Simulation summary

r²SCAN+U run on monoclinic Sr2PuRuO6 (P21/c) finished: magnetic moment = 0.20 μB/atom
DFT (r2SCAN) run on Ni2Pt3Cu4 (C2/m) finished: magnetic moment = 0.21 μB/atom
DFT (r2SCAN) run on Na4RhO4 (I4/m) finished: magnetic moment = 0.00 μB/atom
DFT (r2SCAN) run on monoclinic ZnIn2SeS3 (P2/m) finished: magnetic moment = 0.00 μB/atom
DFT (r2SCAN) run on trigonal Li2SnS2 (P-3m1) finished: magnetic moment = 0.00 μB/atom
HISS run on tetragonal Fe4Pd5 (I4/mmm) (remark: doubtful: it relaxed to a cell whose proportions differ from the given one's by over 8%) finished: magnetic moment = 1.65 μB/atom
r²SCAN+U run on trigonal Ba4Ni5Ti4O20 (P3m1) finished: magnetic moment = 0.00 μB/atom
hybrid DFT (HSE06) run on trigonal KGa5SnAsP5 (P3m1) finished: magnetic moment = 0.00 μB/atom
DFT (r2SCAN) run on orthorhombic Ca2MnGaS5 (Cmc21) finished: magnetic moment = 0.00 μB/atom
DFT (r2SCAN) run on tetragonal FeNi (P4/nmm) finished: magnetic moment = 1.71 μB/atom [expt.: FeNi (alloy, Fm-3m): saturation moment per atom 1.64 μB (magnetic induction)]
r²SCAN+U run on monoclinic Pb2PuO5 (C2/m) finished: magnetic moment = 0.00 μB/atom
DFT (PBEsol) run on rhombohedral VCoSi (R-3m), (11-20) surface plane, d_slab = 5.6 Å finished: magnetic moment = 0.44 μB/atom
r²SCAN+D4 run on cubic Ba2YbTaO6 (Fm-3m) finished: magnetic moment = 0.10 μB/atom
DFT (r2SCAN) run on orthorhombic Ca3FeN3 (Cmcm), (0 0 1) surface plane, d_slab = 9.9 Å finished: magnetic moment = 0.43 μB/atom
DFT (r2SCAN) run on rhombohedral BiCr4Se8 (R-3m) finished: magnetic moment = 0.85 μB/atom
BEEF-vdW run on tetragonal Sc4FeCo (P4/mmm) finished: magnetic moment = 0.13 μB/atom
DFT-LDA run on trigonal Co2AuCu2In (P3m1), at 4 gigapascals finished: magnetic moment = 0.31 μB/atom
PBEsol+SOC run on ilmenite-type NaMnCl3, -3% biaxial strain parallel to (11-20) finished: magnetic moment = 1.00 μB/atom
MS-PBEl run on tetragonal MnCu4Cd5 (P4/mmm) finished: magnetic moment = 0.40 μB/atom
DFT (r2SCAN) run on Cu2Hf2O5 (P1) finished: magnetic moment = 0.00 μB/atom
DFT (r2SCAN) run on tetragonal TaMnPd6 (P4/mmm) finished: magnetic moment = 0.58 μB/atom
hybrid DFT (HSE06) run on tetragonal Li2Zn3Ge3O4N4 (P-4) finished: magnetic moment = 0.00 μB/atom
r²SCAN+rVV10 run on monoclinic PbPu2Cl8 (C2/m) finished: magnetic moment = 0.00 μB/atom
hybrid DFT (HSE06) run on tetragonal FePd3 (I4/mmm), (1 0 0) surface plane, d_slab = 7.7 Å finished: magnetic moment = 1.04 μB/atom
r²SCAN+U run on Fe2(SO4)3 (P21/c) finished: magnetic moment = 0.00 μB/atom
DFT (r2SCAN) run on monoclinic Ba4AuGa (C2/c) finished: magnetic moment = 0.02 μB/atom
DFT (r2SCAN) run on tetragonal Ta4FeP (P4/mcc) finished: magnetic moment = 0.00 μB/atom
hybrid DFT (HSE06) run on monoclinic Ti2NbMoSe8 (Cm), +1% biaxial strain parallel to (100) finished: magnetic moment = 0.09 μB/atom
DFT (r2SCAN) run on rhombohedral MnFeCo4Ga2 (R-3m) finished: magnetic moment = 1.24 μB/atom
DFT (r2SCAN) run on tetragonal Hf2TiVAs2 (P-4m2) finished: magnetic moment = 0.00 μB/atom
DFT (r2SCAN) run on orthorhombic Ti3Nb2Mn3 (Immm) finished: magnetic moment = 0.00 μB/atom
DFT (r2SCAN) run on Sc2MnC2 (C2/m) finished: magnetic moment = 0.00 μB/atom